{"formula": "N", "sg": "P63/mmc", "measured": "N2 (Pa-3): optical gap = 8.5 eV (film, 6 K, VUV absorption)", "xc": "GW (G0W0@HSE06)", "theoretical band gap [eV]": 14.0}